According to lab measurements, CeNi5 (CaCu5 type, P6/mmm, Z = 1) has a conventional cell volume of 82.55 Å³.
According to lab measurements, PbSe (cubic, Fm-3m, 8 atoms per cell) has a conventional cell volume of 231.5 Å³.
According to lab measurements, MgSiO3 (akimotoite (ilmenite type), R-3, hexagonal axes, Z = 6, 298 K, after decompression from high-pressure run) has a conventional cell volume of 263.6 Å³.
According to lab measurements, Cu2CdSnSe4 (stannite, I-42m, Z = 2, 300 K) has a conventional cell volume of 387.4 Å³.
According to lab measurements, Pt (fcc, Fm-3m, 4 atoms per cell, 298 K, X-ray diffraction) has a conventional cell volume of 60.38 Å³.
In the laboratory, Zr (ω, P6/mmm, 3 atoms per cell) shows a conventional cell volume of 68.96 Å³.
In the laboratory, LaRh3C (cubic perovskite, Pm-3m, Z = 1, powder XRD) shows a conventional cell volume of 75.15 Å³.
According to lab measurements, Rh5B4 (hexagonal, P63/mmc, Z = 2) has a conventional cell volume of 193 Å³.
In the laboratory, Mn2VAl (L21, Fm-3m, Z = 4, 298 K) shows a conventional cell volume of 202.7 Å³.
In the laboratory, BaB2O4 (alpha, R-3c, hexagonal axes, Z = 18) shows a conventional cell volume of 1777 Å³.
In the laboratory, CaMgSi (Pnma, Z = 4, 296 K, diffraction) shows a conventional cell volume of 275.2 Å³.
In the laboratory, ZnCu2GeTe4 (I-42m, 16 atoms per cell, powder X-ray diffraction) shows a conventional cell volume of 420.9 Å³.
In the laboratory, UAsS (P4/nmm, Z = 2, X-ray powder diffraction) shows a conventional cell volume of 122.7 Å³.
According to lab measurements, AgNiO2 (P63/mmc, Z = 2, 300 K, neutron powder diffraction) has a conventional cell volume of 91.65 Å³.
In the laboratory, Y3Si2ClO8 (Pnma, 56 atoms per cell, diffraction) shows a conventional cell volume of 753.2 Å³.
According to lab measurements, Gd3ReO8 (P21/c, Z = 4, diffraction) has a conventional cell volume of 600.2 Å³.